{"formula": "trigonal strontium calcium magnesium hydride (SrCaMgH6)", "sg": "P-3m1", "case": "2:2 superlattice", "xc": "GGA-PBEsol", "bulk modulus [GPa]": 51}
{"formula": "monoclinic Tl6OSe2", "sg": "C2/m", "xc": "HSE06 hybrid DFT", "calculated least direct gap [eV]": 0.64, "calculated band gap with spin-orbit coupling [eV]": 0.00}
{"formula": "CdTe(110) (F-43m)/HgI2(001) (P4_2/nmc) heterostructure", "xc": "r²SCAN+rVV10 with HSE06 band edges", "valence offset (film less substrate) [eV]": 0.946, "conduction offset (film less substrate) [eV]": 0.468}
{"formula": "tetragonal FeCo4Al3 intermetallic", "sg": "P4/mmm", "case": "(110) surface, d_slab = 10.0 Å", "xc": "DFT-LDA", "net moment [μB per atom]": 0.6}
{"formula": "wurtzite gallium(III) nitride", "sg": "P6_3mc", "case": "Ge_Ga–O_N center", "xc": "HSE06 hybrid DFT", "metastable transition level above valence band (+2/+1) [eV]": 2.85, "metastable transition level below conduction band (+2/+1) [eV]": 0.35, "metastable transition level above valence band (+1/0) [eV]": 2.37, "metastable transition level below conduction band (+1/0) [eV]": 0.82}
{"formula": "rhombohedral cesium potassium gallium chloride (CsKGa2Cl8)", "sg": "R-3", "xc": "r²SCAN+rVV10", "electron mass (in the ab plane) [m_e]": 0.59, "electron mass (along c) [m_e]": 0.71}
{"formula": "h-gallium(II) telluride", "case": "+2.4% strain applied along the [1-100] axis", "xc": "r²SCAN+D3(BJ)", "energy relative to the unstrained cell [meV/atom]": 3.929, "uniaxial stress, positive in tension [GPa]": 1.710}
{"formula": "CaY2ZnAl2Hf2O12", "sg": "I-42d", "xc": "an estimate of Ce³⁺'s light (r²SCAN+U ΔSCF and a learned potential's force constants, scaled to measurement)", "estimated energy of Ce³⁺'s 5d-4f emission [eV]": 2.85}
{"formula": "MgPt2Si2", "sg": "C2/m", "xc": "r2SCAN meta-GGA", "nearest neighbours (Si–Si) [Å]": 2.41, "nearest neighbours (Pt–Si) [Å]": 2.44, "nearest neighbours (Mg–Pt) [Å]": 2.80}
{"formula": "tetragonal Sr2AgAu3Al4 intermetallic", "sg": "P-4m2", "xc": "r2SCAN meta-GGA", "reflectance (450 nm) [%]": 64, "reflectance (550 nm) [%]": 65, "reflectance (633 nm) [%]": 65, "reflectance (650 nm) [%]": 66}
{"formula": "Co3Ni2Ga4Ge2", "sg": "Immm", "xc": "r2SCAN meta-GGA", "Young's modulus [GPa]": 168}
{"formula": "Tm3Cu4Sn4", "sg": "C2/m", "lab value": "volume 19.97 Å³/atom (diffraction)", "xc": "r2SCAN meta-GGA", "volume [Å³ per atom]": 20}
{"formula": "hexagonal yttrium titanium rhodium silicide (Y3Ti3Rh9Si2)", "sg": "P-62m", "xc": "r2SCAN meta-GGA", "reflectance (450 nm) [%]": 50, "reflectance (550 nm) [%]": 51, "reflectance (633 nm) [%]": 52, "reflectance (650 nm) [%]": 53}
{"formula": "perovskite cadmium hafnate", "xc": "HSE06 hybrid DFT", "calculated band gap [eV]": 4.1}
{"formula": "tetragonal Sc2Mg2Ag intermetallic", "sg": "I4/mmm", "xc": "GGA-PBEsol", "resistivity at 300 K [μΩ cm]": 33}
{"formula": "tetragonal barium ruthenium boride (BaRuB)", "sg": "P4/nmm", "case": "99Ru Mössbauer effect", "xc": "r²SCAN+rVV10", "isomer shift against Ru metal (Ru) [mm/s]": -0.12, "quadrupole coupling (Ru) [mm/s]": 1.33, "field gradient's asymmetry (Ru)": 0.00}
{"formula": "GaAl3P3As", "case": "(11-20) film, about 10 Å thick (on the ordered crystal's own axes), with N for the outermost As", "xc": "GGA-PBEsol", "calculated band gap [eV]": 1.8}
{"formula": "Rh2ZnGe", "sg": "Fm-3m", "xc": "r2SCAN meta-GGA", "permittivity at 633 nm (ε1)": 6.4, "permittivity at 633 nm (ε2)": 17}
{"formula": "triclinic palladium arsenide (Pd3As)", "sg": "P1", "case": "Pb_As, on 1 of 8 sublattice sites", "xc": "r²SCAN-L", "remark": "doubtful: it includes the strain energy of another functional's geometry", "substitution energy [eV]": 0.8}
{"formula": "hexagonal calcium platinum aluminum silicide (Ca3PtAl3Si2)", "sg": "P-62m", "xc": "r2SCAN meta-GGA", "interband ε2 (3 eV)": 19, "interband ε2 (5 eV)": 7.3}
{"formula": "ZnGaSn", "sg": "I4mm", "xc": "r2SCAN meta-GGA", "volume [Å³ per atom]": 20}
{"formula": "tetragonal Li2Mg2SbBi", "sg": "P4mm", "xc": "TASK", "calculated smallest direct gap [eV]": 1.733}
{"formula": "monoclinic gadolinium sesquichloride", "sg": "C2/m", "xc": "r²SCAN+rVV10 shifted to the HSE06 gap", "calculated onset above band gap [eV]": 0.14, "onset of direct absorption at 10 per μm [eV]": 1.58, "direct absorption at 589 nm [per μm]": 15, "efficiency of an ideal solar cell 0.5 μm thick by direct absorption [%]": 27.3}
{"formula": "monoclinic Ba2Ir2ZnSn3 intermetallic", "sg": "Cm", "xc": "r2SCAN meta-GGA", "elastic constant (C11) [GPa]": 72.3, "elastic constant (C12) [GPa]": 34.1, "elastic constant (C13) [GPa]": 41.1, "elastic constant (C22) [GPa]": 129, "elastic constant (C23) [GPa]": 65.4, "elastic constant (C33) [GPa]": 96.5}